{"compound": "Cr3W6Ta2", "space_group": "C2/m", "method": "GGA-PBEsol", "remark": "without LO-TO splitting", "highest-frequency Γ mode without LO–TO splitting [cm-1]": 256}
{"compound": "Ni₂TiSn", "space_group": "Fm3̄m, #225", "method": "MACE-MPA-0 (a learned potential that was trained on PBE), at its own relaxed structure and not DFT's", "ΔEf [eV/atom]": -0.43, "lab value": "formation enthalpy -187 kJ/mol (298 K, direct reaction calorimetry)"}
{"compound": "Ta2W2S7Se", "space_group": "Cm", "system": "sheet, 2 layers", "method": "HISS", "theoretical bandgap [eV]": 0.43}
{"compound": "Na₃AcO₃", "space_group": "Pm3̄m, #221", "method": "r²SCAN", "energy above the convex hull [meV atom⁻¹]": 41, "atomization energy per atom [eV/atom]": 4.32, "theoretical density [g cm⁻³]": 4.59, "formation energy per atom including spin-orbit coupling [eV/atom]": -2.139}